Computed values

Ti3TaRu4 intermetallic (space group I4/mmm) / r2SCAN / calculated energy band gap: 0.00 eV
K2Sc2PuS6 (space group C2/m) / r2SCAN+rVV10 / Bader volume averaged over K sites: 21.5 Å^3 / Bader volume averaged over Sc sites: 10.2 Å^3 / Bader volume averaged over Pu sites: 18.4 Å^3 / Bader volume averaged over S sites: 32.1 Å^3
CuAu-ordered Ga0.5Al0.5N (space group P-4m2), gallium vacancy (VGa), in the growth that favours it most / r2SCAN with HSE06 band edges / formation energy with the Fermi level at midgap: 7.35 eV
MoO3 (space group Pm-3m) / HSE06 / calculated lowest direct bandgap: 1.94 eV / calculated band gap with SOC: 0.77 eV; vs experiment: MoO3 (orthorhombic alpha-MoO3, Pnma): smallest direct gap 3.2 eV (nanostructure, diffuse reflectance spectroscopy); MoO3 (α): band gap 3.0 eV (approximate, reported values vary from 2.7 to 3.2 eV)
TaPt5 (space group Cmmm) / r2SCAN / EFG Vzz (Ta): -5.78 ×10²¹ V/m² / magnitude of the Ta quadrupole coupling constant: 443 MHz / highest NQR transition frequency for Ta: 92.4 MHz
Cs4Na3CaBiTe3 (space group C2/m) / HSE06+D3 / volume per atom: 38.5 Å^3/atom
BaYF5 (barium yttrium fluoride) (space group P4/mmm), -2.25% biaxial strain in the (001) plane / r2SCAN / frequency of the lowest Γ-point optical mode (negative values denote imaginary frequencies): 94.44 cm⁻¹ / ε∞ (isotropic average): 2.566 / direction-averaged n(0): 1.602 / extraordinary minus ordinary refractive index: -0.020
G-phase Cr6Ni16Si7 / r2SCAN / Cr 3d electron count per atom (filled states): 5.0 / centroid of the occupied Cr 3d PDOS (EF = 0): -1.91 eV / Ni 3d electron count per atom (filled states): 8.9 / centroid of the occupied Ni 3d PDOS (EF = 0): -2.38 eV / Si 3p electron count per atom (filled states): 3.2 / centroid of the occupied Si 3p PDOS (EF = 0): -4.69 eV